First-principles data

| compound | space group | system | functional | result | measured |
|---|---|---|---|---|---|
| Tl2O | R-3m | sheet, 2 layers | SevenNet-l3i5+D3(BJ) (machine-learned potential) | cleaving energy 0.41 J m⁻² | - |
| Rb2FeGaO4 | Pc | - | r2SCAN+U | crystal density 4.43 g cm⁻³; ΔE vs. competing phases 26 meV/atom | - |
| TiSiO4 (titanium orthosilicate) | F-43m, no. 216 | - | LDA | average electron effective mass 3.28 mₑ | - |
| CrSbO4 (chromium antimonate) | Cmmm, no. 65 | start: r²SCAN | spin-polarised G0W0@r2SCAN (with PBEsol+U's spin-orbit coupling added) | QP gap Eg (G0W0/r2SCAN, with spin-orbit interaction) 2.67 eV; conduction band edge spin splitting (r2SCAN+G0W0 with SOC) 0.00 eV; position of the lowest empty d state relative to the CBM from r²SCAN-based G₀W₀ with spin-orbit coupling 0.02 eV | - |
| NaClO4 (sodium perchlorate) | I-4, no. 82 | - | PBE | crystal density 1.75 g cm⁻³; ΔE vs. competing phases 84 meV/atom; cohesive energy Ec 3.03 eV/atom | NaClO4 (Cmcm): density 2.52 g/cm³ (298 K), cohesive energy 2.818 eV per atom |
| BaPdSn | P213 | - | PBE | crystal density 6.44 g cm⁻³; ΔE vs. competing phases -66 meV/atom; cohesive energy Ec 3.67 eV/atom; DOS at EF 0.24 per eV per atom | - |
| MgGeP2 (magnesium germanium phosphide) | I-42d, no. 122 | start: r²SCAN | GW (G0W0@r2SCAN) | theoretical band-gap energy 2.37 eV | MgGeP2 (sphalerite, F-43m): band gap 2.0 eV |
| CsCl-type PdIn | - | - | PBEsol | cell volume per atom 17.1 Å³ per atom | - |
| La4As3 | R-3m, no. 166 | - | PBE | max. atomic moment 0.27 μB; magnetization 0.00 T; absolute DOS spin polarization at EF 0.0 %; energy change from FM to the most stable non-FM ordering -4 meV per magnetic atom | - |
| W2IrCu | Pmm2 | - | PET-OMat-S (machine-learned potential) | lowest ω_opt(Γ) (< 0 if imaginary) 81.24 cm^-1 | - |
| brannerite-type thorium titanate | - | - | HSE06 | E_f -3.49 eV/atom | formation enthalpy -3097 kJ/mol (298 K, oxide melt drop solution calorimetry) |
| SmInF6 | Imma, no. 74 | - | PBE | E_f -3.25 eV/atom | - |
| YScCo4Ge2Si2 | P4/mmm, no. 123 | - | r2SCAN | theoretical band-gap energy 0.00 eV | - |
| Rb2HgPdF6 | P4/mbm | - | r2SCAN | net magnetization 0.00 μB per atom | - |
| TlBiTe2 | R-3m | - | r2SCAN+rVV10 | min. optical phonon freq. 46 cm^-1; highest phonon frequency at Γ with the non-analytical term correction 130 cm^-1; frequency of Tl vibrating in phase with its periodic images 45 cm^-1 | - |
| CoNbO4 | C2/m | - | r2SCAN+U | crystal density 5.08 g cm⁻³ | - |